We ran r²SCAN on AlRu2Ti(110) surface [P4/mmm] (8.5-Å-thick slab) and found that its surface energy is 2.59 J/m².
When Re2Sc [P63/mmc] is calculated with r²SCAN, the formation energy is -0.38 eV per atom.
When AlCu2Ni [F-43m] is calculated with MACE-MPA-0 (machine-learned potential), the bulk modulus is 144 GPa.
When Zn6Ge3Se5S7 [P1] is calculated with an independent-particle absorption spectrum (r2SCAN, shifted to HSE06's gap), the birefringence at 589 nm is 0.034, the refractive index at 589 nm is 2.67 and the computed height of the onset of absorption above the band gap is 0.06 eV.
When AlAgCs2F6 [Fm-3m] is calculated with r²SCAN, the net magnetic moment is 0.00 μB per atom.
When PdNa2Cl4 [P4/mmm] is calculated with the Bethe-Salpeter equation (on r2SCAN's bands), the binding energy of the lowest singlet exciton by the Bethe-Salpeter equation is 1.805 eV and the height of the lowest singlet exciton above the lowest triplet is 603.3 meV.
As measured, AgAsS2 (smithite, C2/c) has a density of 4.88 g/cm³ (directly measured on mineral). When AgAsS2 [R-3m] is calculated with GGA-PBE, the density is 5.32 g/cm³, the energy above competing phases is 91 meV/atom and the cohesive energy is 2.94 eV/atom.
In experiments on GaLiSi2O6 (P21/c), the volume is 10.04 Å³/atom (150 K, diffraction). When GaLiSi2O6 [Cc] is calculated with r²SCAN, the volume is 18.2 Å³ per atom.